Calculated properties

When CaPd2Sn (R-3m) (+1.5% uniaxial strain along [1-100]) is calculated with PET-OMat-S (machine-learned potential), the volume per atom is 21.6 Å³/atom.
We ran DFT-r2SCAN on monoclinic YPb₂SbO₆ (No. 14) and found that its volume per atom is 14.3 Å³/atom. When YPb2SbO6 (C2/c) is measured, the volume is 14.33 Å³/atom (300 K, diffraction).
When tetragonal intermetallic TiFe₄Al₃ (No. 123) is calculated with DFT-r2SCAN, the volume per atom is 12.3 Å³/atom.
When trigonal Hf₃S₅Te (No. 156) is calculated with r2SCAN+D3(BJ), the volume per atom is 23.5 Å³/atom.